{"formula": "Ba4HgIn", "sg": "P4/mmm", "xc": "r²SCAN", "atomic volume [Å3/atom]": 47.2}
{"formula": "La2RhPd3In2", "sg": "P3m1", "xc": "r²SCAN", "atomic volume [Å3/atom]": 21.8}
{"formula": "Tl2PaSn2S6", "sg": "C2/m", "xc": "r2SCAN+rVV10", "atomic volume [Å3/atom]": 28.0}
{"formula": "La4Sc", "sg": "R-3m", "case": "at a pressure of 0.5 GPa", "xc": "PBEsol", "atomic volume [Å3/atom]": 31.1}
{"formula": "NaInTiF6", "sg": "P312", "xc": "PET-MAD-S 1.6 (machine-learned potential)", "atomic volume [Å3/atom]": 17.1}
{"formula": "Sc2Te3", "sg": "P-1", "xc": "r2SCAN+rVV10", "atomic volume [Å3/atom]": 29.8, "lab value": "Sc2Te3 (Fddd): volume = 29.41 Å³/atom (298 K, diffraction)"}
{"formula": "AgFe2Cl8", "sg": "C2/m", "xc": "r2SCAN+U+rVV10", "atomic volume [Å3/atom]": 25.8}
{"formula": "Al5C3N", "sg": "P6_3mc", "case": "-0.5% strain applied along the [11-20] axis", "xc": "r²SCAN", "atomic volume [Å3/atom]": 11.3, "lab value": "unstrained Al5C3N (P63mc): volume = 11.22 Å³/atom (diffraction)"}